Simulation summary

At the G0W0 from r²SCAN, plus r²SCAN's shift by spin-orbit coupling level, rock salt lithium bromide (structure from r2SCAN relaxation) shows a calculated energy band gap of 7.6 eV. Experimentally, LiBr (Fm-3m) has a band gap of 7.6 eV.